Reported measurements

Task: give the experimental result for Yb7Au3 (P63mc, Z = 2, diffraction).
Answer: unit cell volume 606.9 Å³

Task: give the experimental result for NaYSe2 (α-NaFeO2 type, R-3m, Z = 3, hexagonal axes).
Answer: unit cell volume 305.8 Å³

Task: give the experimental result for Ag5Zn8 (gamma-brass type (D8_2), I-43m, Z = 4).
Answer: unit cell volume 815 Å³

Task: give the experimental result for Co2B (CuAl2 type, I4/mcm, 12 atoms per cell, X-ray powder diffraction).
Answer: unit cell volume 106.2 Å³

Q: What unit cell volume has been measured for Cs2SO4 (high-temperature hexagonal, P-3m1, 14 atoms per cell, high-temperature modification)?
A: 327.1 Å³.

Task: give the experimental result for Hg3S2Cl2 (I213, Z = 4, diffraction).
Answer: unit cell volume 714.5 Å³

Q: What unit cell volume has been measured for CeAl7Au3 (R-3c, hexagonal axes, 66 atoms per cell, diffraction)?
A: 1200 Å³.

Q: What unit cell volume has been measured for Pr2Fe17 (Th2Zn17 type, R-3m, hexagonal axes, 57 atoms per cell)?
A: 790 Å³.

Q: What unit cell volume has been measured for CuBrLaNb2O7 (P4/mmm, Z = 1, average tetragonal cell)?
A: 178 Å³.

Task: give the experimental result for MnBi4S7 (C2/m, Z = 2, 293 K, diffraction).
Answer: unit cell volume 586.6 Å³

Task: give the experimental result for Zn4B6O13 (I-43m, Z = 2, 20 K, diffraction).
Answer: unit cell volume 417.3 Å³

Q: What unit cell volume has been measured for TlCoCl3 (P63/mmc, Z = 2, X-ray powder photographs)?
A: 247.1 Å³.